First-principles data

HSE run on HKNO2P in R-3, No. 148, (10-11) slab, terminated by O (out of O2N) over H, PNH, ON (out of O2N) and O, from the bulk band edges finished: surface IP = 8.62 eV
r2SCAN+rVV10 run on monolayer WSi2N4 on TiN(110) finished: unrelaxed work of separation W_sep = 0.671 J/m², sheet-to-surface distance = 2.684 angstrom, work function Φ of the contact = 3.075 eV, E_vac(with sheet) − E_vac(without sheet) = -0.164 eV
r²SCAN run on TiSi(010)/Si(110) contact with P dopant atoms on interfacial Si sites, 0.8×10¹⁴ per cm² (remark: an idealized interface; this method failed its lab check) finished: change in n-type Schottky barrier height (doped − undoped) = -0.01 eV
r²SCAN run on molybdenum gallium carbide (Mo2Ga2C) in P63/mmc, No. 194, at 600 K finished: median MFP of heat-carrying phonons = 9.1 nm, median phonon group velocity (heat-carrying modes) = 2.6 km/s, median relaxation time of heat-carrying phonons = 3.8 ps
r2SCAN with hybrid band edges run on a-Nb0.6Ta0.4O1.82N0.45 in contact with indium arsenide (remark: a learned potential made the glass; this method failed its lab check) finished: conduction-band offset (Nb0.6Ta0.4O1.82N0.45 minus InAs) = 1.779 eV, valence-band offset (InAs minus Nb0.6Ta0.4O1.82N0.45) = 2.054 eV
r²SCAN run on Sr-Ag-Zn compound SrAgZn in Imm2, No. 44 finished: heat of formation = -0.27 eV/atom
HSE06 + spin-orbit coupling run on HfAuGa in P-6m2, holes finished: (PF/τ)_max (300 K) = 0.019 ×10¹⁰ W/(m K² s), (PF/τ)_max (600 K) = 0.17 ×10¹⁰ W/(m K² s), (PF/τ)_max (900 K) = 0.38 ×10¹⁰ W/(m K² s)
r²SCAN run on Ba-Zn compound Ba2Zn17 in R-3m, No. 166 finished: average imaginary part of the interband relative permittivity (800–2500 nm) = 62
PET-OMat-S (machine-learned potential) run on Y-In compound YIn in Cmcm, No. 63 finished: average volume per atom = 28.1 Å³ per atom [measured: YIn (Pm-3m): volume 27.65 Å³/atom (diffraction)]
r2SCAN+rVV10 with HSE06 band edges run on AgInP2Se6 in P-31c, No. 163, As(Se) finished: acceptor level (−1/0) above Ev = 0.87 eV, acceptor level (−1/0) below Ec = 0.57 eV
r2SCAN+rVV10 run on lithium bismuth titanium oxide (LiBiTiO4) in P21/c, No. 14, (100) slab, against: CdTe finished: surface semilocal IP = 4.77 eV, surface electron affinity (semilocal DFT) = 2.14 eV
r2SCAN with HSE06 band edges run on skutterudite As3Co, Ge(As), in the growth that favours it most finished: formation energy (EF = Eg/2) = -0.40 eV